Computed values

compound	space group	system	theory	remark	result	experiment
Nd3HO4	Pmma	-	DFT (r2SCAN)	4f levels left out	calculated band gap 2.1 eV	-
Y2Cu17	R-3m	-	DFT (r2SCAN)	-	density 8.20 g cm⁻³; E_coh 4.03 eV per atom; N(E_F) 0.44 per eV per atom	-
MgNiGeO4	Imma	-	r2SCAN+U	-	density 5.05 g cm⁻³	-
Rb2AgSbCl6	P21/c	-	hybrid DFT (HSE06)	-	calculated smallest direct band-gap energy E_g,dir 3.84 eV	-
xenotime YPO4	-	-	r2SCAN, Reuss's bound at 300 K	-	bulk modulus (Reuss bound) at 300 K calculated with r²SCAN 138.4 GPa	bulk modulus 149 GPa (zircon, 300 K, synchrotron powder XRD)
Ti2Cd	I4/mmm	+1.6% isotropic strain within the (001) plane	MACE-MPA-0 (machine-learned potential)	without LO-TO splitting	highest Γ-point phonon frequency 262 cm⁻¹	-
orthorhombic Cs2MoO4	-	-	r2SCAN+U	-	density 4.35 g cm⁻³; ΔE vs. competing phases -161 meV atom⁻¹	density 4.36 g/cm³ (orthorhombic, ceramic, 298 K, theoretical density from X-ray lattice parameters, powder XRD)
rutile-type SiO2	-	-	DFT (PBEsol)	-	Debye temperature from elastic constants 1166 K	Debye temperature 1217 K (stishovite, from elastic constants, from room-temperature mean sound velocity)
HfMn3Rh3Pd	R3m	-	DFT (r2SCAN)	-	density 10.43 g cm⁻³; E_coh 5.21 eV per atom; N(E_F) 0.218 per eV per atom	-
spinel MgSc2Se4	Fd-3m	-	r2SCAN+rVV10	-	bulk modulus B 65 GPa	-
MgNi2Sn2	P-3m1	-	DFT (r2SCAN)	-	bulk modulus B 102 GPa	-
RbNbOI4	C2	-	DFT (r2SCAN)	-	electron DOS mass 2.54 m₀; m*_e along the lightest axis 0.80 m₀; electron effective mass in the heaviest direction 5.19 m₀; energy separation to the next conduction band at the CBM 0.91 eV; hole density-of-states effective mass 3.04 m₀; hole effective mass in the lightest direction 0.42 m₀	-
CaNiAu2	Cmcm	-	r2SCAN, from the optical spectrum	-	free-carrier plasma energy 3.98 eV	-
In2NAs	R3m	O at the N position (O_N), biaxially strained by -2% in the ordered crystal's own (0001) plane, 1 out of 7	MACE-MPA-0 (machine-learned potential)	-	substitutional energy -2.7 eV	-
NiAs-type PdTe	-	+1.5% isotropic strain within the (0001) plane	DFT (r2SCAN)	-	volume per atom 22 Å³/atom	unstrained PdTe (P63/mmc): volume 21.17 Å³/atom (diffraction)
Ti2MoCd	P4/mmm	-	r2SCAN+rVV10	-	density 7.41 g cm⁻³; ΔE vs. competing phases -24 meV atom⁻¹; E_coh 4.42 eV per atom; N(E_F) 0.79 per eV per atom	-
delafossite CuBO2	-	-	DFT (r2SCAN)	-	density 5.88 g cm⁻³; ΔE vs. competing phases 710 meV atom⁻¹; E_coh 5.06 eV per atom	-
Rb2SrGe4	R3m	-	an optimally tuned hybrid (PBE-based)	-	SR exact-exchange weight from optimal tuning 24.7 %; position variance ⟨r²⟩ − ⟨r⟩² of the tuning Wannier function 5.60 Å²	-
MoSSe	-	sheet, +2.4% uniaxial strain along a shortest lattice vector	hybrid DFT (HSE06)	-	calculated band gap 1.9 eV	-
MgMn2Cl6	Pnnm	-	r2SCAN+U+rVV10	-	largest altermagnetic band splitting 0.34 eV; avg. altermagnetic splitting ΔE_avg 0.067 eV; energy gain of the most stable altermagnetic configuration over the lowest non-altermagnetic one 0.7 meV per magnetic atom	-
rock-salt LiBr	Fm-3m	at 10 GPa	DFT (PBE)	-	shear modulus (VRH average) 35.14 GPa; isotropic Young's modulus in the Voigt–Reuss–Hill (VRH) scheme 89.32 GPa; C11 124.0 GPa; C12 35.43 GPa; C44 30.08 GPa	LiBr (Fm-3m) at ambient pressure: C44 19.1 GPa (single crystal, 298 K); LiBr (NaCl structure, Fm-3m) at ambient pressure: Young's modulus 37.67 GPa (polycrystal, 298 K, Voigt-Reuss-Hill average of single-crystal constants, from single-crystal elastic constants), C11 39.37 GPa (single crystal, 298 K, adiabatic, ultrasonic); LiBr (rock salt, Fm-3m) at ambient pressure: shear modulus 15.06 GPa (295 K, Hill average of single-crystal elastic constants, ultrasonic pulse); LiBr (rocksalt, Fm-3m) at ambient pressure: C12 18.7 GPa
NaCdSi	P4/nmm	-	DFT (PBEsol)	-	DOS within ~0.2 eV of E_F 0.392 states/eV per atom; orientationally averaged unscreened plasma frequency 4.598 eV; ω_p (basal plane) 5.325 eV; ω_p ∥ c 2.587 eV; direction-averaged ρλ 17.31 10⁻¹⁶ Ω m²; resistivity–mean free path product in the basal plane 13.35 10⁻¹⁶ Ω m²	-
Cs2SiTe3	C2/m	-	DFT (PBE)	-	volume per atom 50 Å³/atom	-
Cs2PtHg	P-3m1	-	r2SCAN+rVV10	-	shear modulus μ 7.7 GPa; modulus of elasticity in tension 20.7 GPa	-
Li2Al	Cmcm	-	DFT (r2SCAN)	-	maximum phonon frequency ω_max at the Gamma point (no NAC) 404 cm⁻¹; frequency of the lowest-lying optical mode 112 cm⁻¹; root mean square phonon frequency ω_rms 281 cm⁻¹	-
NaCuCl2	R-3m	-	DFT (r2SCAN)	-	net magnetization 0.0 μB/atom	-
BiSb3Se2Te4	Cm	sheet, 1 layer	r2SCAN+D4	-	calculated band gap 0.9 eV	-
Cs3Bi2Br9 perovskite	-	temperature: 300, bands: hse06, carriers: holes, doping: 19	AMSET (r2SCAN's bands fitted to HSE06's, with spin-orbit coupling)	-	μ_p at 300 K from AMSET 3 cm² V⁻¹ s⁻¹; AMSET-calculated p-type mobility at 300 K along the axis with the second-highest mobility 2 cm² V⁻¹ s⁻¹; Fröhlich scattering fraction for holes in the impurity-free crystal at 300 K 98 %; polar optical phonon scattering rate of holes in the pure crystal at 300 K 513.6 per ps; AMSET-calculated mobility at 300 K for a hole concentration of 10¹⁹ cm⁻³ 7 cm² V⁻¹ s⁻¹; AMSET electrical conductivity at 300 K for a hole concentration of 10¹⁹ cm⁻³ 11 S/cm	-
Pt	Fm-3m	under an applied pressure of 10 GPa	GFN1-xTB (tight binding)	-	volume per atom 17 Å³/atom	Pt (Fm-3m) at ambient pressure: volume 15.09 Å³/atom (diffraction)
NaBiHf2O6	R3	-	r2SCAN+rVV10	-	density 8.59 g cm⁻³; ΔE vs. competing phases 25 meV atom⁻¹; E_coh 6.33 eV per atom	-
Ca2PCl	R-3m	-	PET-OMat-S (machine-learned potential)	-	minimum optical phonon frequency ω_min at the Γ point (imaginary modes negative) 79.06 cm⁻¹; direction-averaged lattice contribution to the thermal conductivity at 300 K 2.150 W m⁻¹ K⁻¹; κ_L (⊥ c, 300 K) 2.571 W m⁻¹ K⁻¹; κ_ph ∥ c at 300 K 1.308 W m⁻¹ K⁻¹; direction-averaged lattice contribution to the thermal conductivity at 300 K with every element isotopically pure 2.182 W m⁻¹ K⁻¹	-
Co2P	Fm-3m	-	PBEsol, harmonic	-	lowest Γ-point optical phonon frequency (PBEsol, negative if imaginary) 310 cm⁻¹; ω_max(Γ) (PBEsol, no NAC) 418 cm⁻¹; PBEsol frequency of the softest cell-doubling mode (negative values denote imaginary modes) 177 cm⁻¹; most negative phonon frequency (PBEsol, 0 if no imaginary modes) 0 cm⁻¹; ω_max (PBEsol phonons) 443 cm⁻¹; average phonon frequency (PBEsol) 290 cm⁻¹	-